r2SCAN shifted to the HSE06 gap gives 8H-SiC a n(0) of 2.50, an optical dielectric constant of 6.23, a n(589 nm) of 2.57, a birefringence Δn at long wavelengths of 0.027, a birefringence value (Δn) at λ = 589 nm of 0.033 and an Abbe number V$_d$ of 31. In the lab, SiC (3C, F-43m) shows an electronic permittivity of 6.52 (300 K). In the lab, SiC (8-layer polytype, P63mc) shows a size of the birefringence of 0.0377 (doped, at 584 nm, interference fringes in a prism). In the lab, SiC (phase not stated) shows a refractive index of 2.65 (visible).
r2SCAN shifted to the HSE06 gap predicts that cubic LiSc$_5$S$_8$ in F$\bar{4}$3m has a n(0) of 2.42, an optical dielectric constant of 5.84, a n(589 nm) of 2.58, an Abbe number V$_d$ of 11, an E$_{onset}$ (direct absorption, α = 1/μm) of 3.25 eV and a computed absorption threshold measured from the band-gap energy of 0.48 eV.
r2SCAN shifted to the HSE06 gap gives orthorhombic TlYZnS$_3$ in Cmcm a n(0) of 2.43, an optical dielectric constant of 5.89, a n(589 nm) of 2.57, a birefringence Δn at long wavelengths of 0.041, a birefringence value (Δn) at λ = 589 nm of 0.043 and an Abbe number V$_d$ of 14.
r2SCAN+rVV10 shifted to the HSE06 gap gives Ba2MgZrS5 in Cmc21 a n(0) of 2.39, an optical dielectric constant of 5.71, a n(589 nm) of 2.58, a birefringence Δn at long wavelengths of 0.156, a birefringence value (Δn) at λ = 589 nm of 0.210 and an E$_{onset}$ (direct absorption, α = 1/μm) of 2.43 eV.